First-principles data

Q: What does r2SCAN+D4 give for Ge5Sb2Te5 (Cm, monoclinic)?
A: The cell volume per atom is 28 Å3/atom.

Q: What does DFT (PBEsol) give for Sn3Ge3Se2STe3 (Cm, monoclinic)?
A: The compression modulus is 43 GPa.

Task: estimate the LAK result for scheelite-type NaO4I.
Answer: cell volume per atom 14 Å3/atom
Experiment gives NaO4I (I41/a) a volume of 14.18 Å³/atom (diffraction).

Task: estimate the DFT (PBEsol) result for CdBeSSe (P3m1, trigonal).
Answer: compression modulus 63 GPa

Q: What does isotropic Eliashberg theory in PBEsol give for intermetallic Zr2Nb5Zn (P4/mmm, tetragonal)?
A: The isotropic Migdal–Eliashberg critical temperature is 9.4 K.

Task: estimate the VASP (PBE+U) result for the magnesium defect in AlN.
Answer: energy level above the valence-band maximum (VBM) 0.7225 eV and luminescence photon energy 4.29 eV

Q: What does r2SCAN, of the electrons alone, at long wavelengths give for lanthanum tungsten oxide (La2WO6) (P2/c, monoclinic)?
A: The refractive index is 2.138 and the optical anisotropy Δn is 0.099.

Task: estimate the DFT (PBE) result for intermetallic SrRh4Sn2 (I4/mcm, tetragonal).
Answer: ρ 8.80 g cm⁻³, energy above the lowest-energy combination of other phases 32 meV per atom, cohesive energy per atom 4.80 eV atom⁻¹ and total DOS at the Fermi energy 1.05 per eV per atom

Q: What does DFT (PBEsol) give for intermetallic Ti2Ga (P6_3/mmc, hexagonal) (-1.5% isotropic strain within the (0001) plane)?
A: The cell volume per atom is 15 Å3/atom.
Experiment gives unstrained Ti2Ga (P63/mmc) a volume of 16.15 Å³/atom (diffraction).

Q: What does DFT (r2SCAN) give for LaSbOSe2 (P2/c, monoclinic)?
A: The net magnetic moment μ is 0.0 μB/atom.

Task: estimate the DFT (r2SCAN) result for cubic perovskite RbHgF3 (Pm-3m).
Answer: ρ 6.09 g cm⁻³ and cohesive energy per atom 2.93 eV atom⁻¹

Task: estimate the a test of r2SCAN's magnetic order (no splitting calculated) result for Cu3(PO4)2 (P-1).
Answer: HSE06 mean altermagnetic band splitting 0.000 eV